compound, symmetry, expt., functional, result
hexagonal SnInAu2, P-6m2, -, DFT-PBEsol, "elastic constant C33 155.8 GPa; elastic constant C44 39.03 GPa; Drude plasma energy (mean over directions) 6.740 eV; Drude plasma energy (in the basal plane) 7.103 eV; resistivity times mean free path, ρλ (mean over directions) 12.33 10⁻¹⁶ Ω m²; resistivity times mean free path, ρλ (in the basal plane) 11.50 10⁻¹⁶ Ω m²"
CuAu-ordered GaAlN2, P-4m2, -, DFT-PBEsol, elastic constant C33 275.0 GPa; elastic constant C44 162.0 GPa; Poisson's ratio (Hill average) 0.261; Vickers hardness (empirical estimate) 16.79 GPa; longitudinal speed of sound in a polycrystal 8.524 km/s; transverse speed of sound in a polycrystal 4.845 km/s
AlB2-type magnesium diboride, P6/mmm, "Poisson's ratio 0.183 (ceramic, resonant ultrasound spectroscopy)", DFT-PBEsol, elastic constant C33 255.4 GPa; elastic constant C44 70.52 GPa; highest zone-centre vibration of the computed cell 761.1 cm⁻¹; Poisson's ratio (Hill average) 0.185; longitudinal speed of sound in a polycrystal 10.83 km/s; transverse speed of sound in a polycrystal 6.731 km/s
rhombohedral Ni3Mg2B, R-3m, -, DFT-PBEsol, "elastic constant C33 286.3 GPa; elastic constant C44 64.14 GPa; Drude plasma energy (mean over directions) 3.982 eV; Drude plasma energy (in the basal plane) 3.004 eV; Drude plasma energy (along c) 5.434 eV; resistivity times mean free path, ρλ (mean over directions) 12.79 10⁻¹⁶ Ω m²"